Calculated properties

With DFT-r2SCAN, we obtain for Rb₁₀SrSn₁₂ in I4̄3m (for T = 300 K) a lattice thermal conductivity of 0.43 W/(m K), an isotopically pure lattice thermal conductivity of 0.44 W/(m K), a lattice thermal conductivity in 100 nm grains of 0.34 W/(m K), a lattice thermal diffusivity of 0.44 mm²/s, an isochoric heat capacity of 0.97 MJ/(m³ K) and a heat capacity weighted anharmonic linewidth percent of frequency of 4.5.

Calculations on sulvanite copper niobium sulfide in P4̄3m (for T = 300 K) with DFT-r2SCAN yield a lattice thermal conductivity of 4.3 W/(m K), an isotopically pure lattice thermal conductivity of 4.3 W/(m K), a lattice thermal conductivity in 100 nm grains of 2.5 W/(m K), a lattice thermal diffusivity of 2.3 mm²/s, an isochoric heat capacity of 1.81 MJ/(m³ K) and a heat capacity weighted anharmonic linewidth percent of frequency of 2.4. Measurements on it find a thermal conductivity of 2.71 W/(m K) (polycrystal, 323 K, laser flash).

Calculations on Sr₆TeSe₃S₂ in C2/m (for T = 300 K) with r2SCAN+rVV10 yield a lattice thermal conductivity of 5.0 W/(m K), an isotopically pure lattice thermal conductivity of 5.1 W/(m K), a lattice thermal conductivity in 100 nm grains of 3.2 W/(m K), a lattice thermal diffusivity of 3.8 mm²/s, an isochoric heat capacity of 1.31 MJ/(m³ K) and a heat capacity weighted anharmonic linewidth percent of frequency of 1.3.

Calculations on BaGeTeO₆ in P3̄1c (for T = 300 K) with DFT-r2SCAN yield a lattice thermal conductivity of 8.1 W/(m K), an isotopically pure lattice thermal conductivity of 8.2 W/(m K), a lattice thermal conductivity in 100 nm grains of 5.8 W/(m K), a lattice thermal diffusivity of 3.9 mm²/s, an isochoric heat capacity of 2.07 MJ/(m³ K) and a heat capacity weighted anharmonic linewidth percent of frequency of 1.1.